| compound | symmetry | case | functional | remark | result | measured |
|---|---|---|---|---|---|---|
| Ta₂CSe | P4/nmm, #129 | (001)-oriented surface | r²SCAN | - | surface formation energy 0.08 J/m² | - |
| LiErGe | P-62m | - | r²SCAN | may be too low, without LO-TO splitting | maximum phonon frequency 421 1/cm | - |
| Ni₄PdMnFe₂ | P4/mmm, #123 | - | GGA-PBEsol | without LO-TO splitting | ω_max(Γ) 293 1/cm | - |
| Fe₂Zr₂Mg | P4/mbm, #127 | double counting: fixed, bands: r2scan, kelvin: 600 | r2SCAN+DMFT at 600 K with a fixed double counting | - | percentage of magnetic-ion-derived states at the poorer edge of the DMFT gap Eg, reported as 0 if Eg is zero or set by a wide band 0.00 % | - |
| Al₂GaN₃ | P6₃mc, #186 | under 12 GPa | M11-L | - | computed E_gap 4.14 eV | Al2GaN3 (alloy, P63mc): band gap = 4.87 eV (film, optical transmittance and reflectance) |
| antifluorite dimagnesium silicide | - | - | r2SCANh | - | ΔHf -0.21 eV atom⁻¹ | formation enthalpy = -63.59 kJ/mol, or -0.2197 eV/atom (cubic) |
| Sn₃Sc₅ | P6₃/mcm, #193 | - | r²SCAN | - | mean interband contribution to Im ε between 800 and 2500 nm 22.8; spectrally averaged (700–1350 nm) volume-normalised absorption of a small nanosphere in water 4.1 μm² per μm³; spectrally averaged (400–700 nm) volume-normalised absorption of a small nanosphere in water 18.7 μm² per μm³ | - |
| shortite Na₂Ca₂C₃O₉ | - | p-type conduction | r2SCAN + spin-orbit coupling | - | Seebeck coefficient at 600 K and a carrier concentration of 1e+18 cm⁻³ 734 μV/K; Seebeck coefficient at 600 K and a carrier concentration of 1e+19 cm⁻³ 536 μV/K; Seebeck coefficient at 600 K and a carrier concentration of 1e+20 cm⁻³ 339 μV/K; Seebeck coefficient at 600 K and a carrier concentration of 1e+21 cm⁻³ 150 μV/K | - |
| Ba2GdSbO6 | R-3 | - | r²SCAN | - | 300 K effective density of valence-band states NV 3.7e+20 cm⁻³; VB1–VB2 splitting in the spin channel of the VBM 0.00 eV; energy separation between the spin-up and spin-down valence-band maxima 0.06 eV | - |
| HfBa₂O₄ | I4/mmm, #139 | - | r²SCAN | - | shear modulus 62 GPa; E 159 GPa | - |
| SnCdPbTe₃ | P3m1, #156 | - | HSE06 | - | lowest optical phonon frequency at Γ (imaginary shown as negative) 23.05 1/cm | - |
| Ba4CuGa4 | P42/nmc | - | r²SCAN | - | N(EF) 0.25 per eV per atom | - |